According to r2SCAN+rVV10, the (0001) surface of MgSc2Po2Te2 (space group R-3m, No. 166) has a surface energy of 0.1 J/m². According to r2SCAN+U, βII-CoLi2SiO4 has a density of 3.38 g/cm³ and an energy above competing phases of -31 meV/atom. At the r2SCAN level, Li2SnN2 (space group P-3m1) shows a density of 5.34 g/cm³ and a cohesive energy of 3.57 eV/atom. According to r2SCAN, AuLiNa (space group Imma, No. 74) has a density of 6.46 g/cm³, an energy above competing phases of 15 meV/atom, a cohesive energy of 2.39 eV/atom and a states at Fermi level of 0.30 per eV per atom. At the r2SCAN+rVV10 level, Sr4N2Te (space group P2/m, No. 10) shows a formation energy of -1.1 eV per atom. At the PBE+D3(BJ) level, a two-dimensional crystal of alpha-SnO (5 layers) shows a cleavage energy of 0.6 J/m². According to the Bethe-Salpeter equation (on r2SCAN's bands), YSbI6 (space group P312, No. 149) has a binding energy of the lowest singlet exciton by the Bethe-Salpeter equation of 0.385 eV, a height of the first bright exciton above the lowest singlet of 0.000 meV, a total oscillator strength of the first bright exciton of 3.86 per nm³, a best-polarised oscillator strength of the first bright exciton of 5.8 per nm³ and a height of the lowest singlet exciton above the lowest triplet of 439.2 meV. According to r2SCAN+rVV10, Zn(NH3)CN2 (space group Pna21, No. 33) has a volume of 11 Å³ per atom. According to r2SCAN+U, Ni3HF5 (space group Pmn21, No. 31) has a density of 4.75 g/cm³ and an energy above competing phases of 90 meV/atom. At the LDA level, AuLi3 (space group Fm-3m, No. 225) (+1.5% uniaxial strain along [001]) shows a volume of 14 Å³ per atom. As measured, unstrained AuLi3 (Fm-3m) has a volume of 15.64 Å³/atom (diffraction). According to HSE06, GaRbO2 (space group I-42d, No. 122) has a calculated band gap of 4.8 eV. According to r2SCAN+rVV10, Nb2CuS4 (space group Pnnm, No. 58) has a density of 5.29 g/cm³, an energy above competing phases of 3 meV/atom, a cohesive energy of 5.39 eV/atom and a states at Fermi level of 0.45 per eV per atom. According to PET-MAD-S 1.6 (machine-learned potential), the (11-20) surface of HgZnS2 (space group P3m1) (7.9 Å film) has a surface energy of 0.3 J/m². According to r2SCAN, from the optical spectrum, Pt2PdSi (space group I4/mcm) has a plasma energy of the free electrons of 2.86 eV. According to r2SCAN+D4, (C4H6O2)(Br2) (space group P21/c, No. 14) has a density of 2.00 g/cm³ and an energy above competing phases of 281 meV/atom. At the PBEsol level, the (010) surface of WNbO4 (space group Cmmm, No. 65) (10.5 Å film) shows a density of states within about 0.2 eV of the Fermi level of 0.477 states/eV per atom. According to PBE+D3(BJ), a two-dimensional crystal of TiZrSe4 (space group P2/m, No. 10) (3 layers) has a cleavage energy of 0.5 J/m². According to r2SCAN+rVV10, the (100) surface of AcN (space group Fm-3m, No. 225) has a surface energy of 0.7 J/m². At the PBEsol+DMFT at 600 K, paramagnetic level, MnPbK2S4 (space group I222, No. 23) (double counting: following, kelvin: 600) shows a gap of the paramagnet by DMFT of 0.0 eV, a paramagnet's largest lasting local moment along one axis by DMFT of 3.5 μB and a largest instantaneous local moment along one axis by DMFT of 3.72 μB. At the vdW-DF2 level, elpasolite BiAgCs2Br6 shows a volume of 39 Å³ per atom. At the r2SCAN level, Sr2NaIO6 (space group P21/c, No. 14) shows a volume of 14 Å³ per atom. According to SCAN, CdPbS2 (space group R3m, No. 160) has an electron effective mass of 0.72 electron masses. According to r2SCAN+rVV10, PdBr4Cl2 (space group Immm, No. 71) has a density of 4.14 g/cm³, a cohesive energy of 2.05 eV/atom and a states at Fermi level of 0.50 per eV per atom. At the HSE06 level, AlKH4 (space group P42/nmc, No. 137) shows a calculated least direct gap of 5.80 eV and a density of 1.16 g/cm³. In experiments on AlKH4 (Pnma), the density is 1.24 g/cm³. According to PBE, LaGa2 (space group P6/mmm) has a volume of 24 Å³ per atom. Measurements on it find a volume of 23.71 Å³/atom (diffraction). At the r2SCAN level, the (100) surface of Be2MgO3 (space group Cmc21, No. 36) shows a surface energy of 1.4 J/m². According to WC, the (100) surface of NiFe3P2 (space group Pmn21, No. 31) (7.0 Å film) has a magnetic moment of 0.9 μB per atom. At the PBEsol level, BaHI (space group P4/nmm, No. 129) shows a shear modulus (Hill average) of 17.22 GPa, a Young's modulus (Hill average) of 43.24 GPa, an elastic constant C11 of 54.63 GPa, an elastic constant C12 of 22.59 GPa and an elastic constant C13 of 20.09 GPa. At the r2SCAN level, CuZr5Sb3 (space group P63/mcm, No. 193) shows a density of 7.86 g/cm³, an energy above competing phases of -60 meV/atom, a cohesive energy of 5.22 eV/atom and a states at Fermi level of 0.48 per eV per atom. At the PBEsol level, ScAu (space group R-3m) shows a bulk modulus of 117 GPa. According to r2SCAN, Be2PtCo (space group Fm-3m, No. 225) has a volume of 10 Å³ per atom. According to HSE06, PaNS (space group P4/nmm, No. 129) has a calculated least direct gap of 0.61 eV.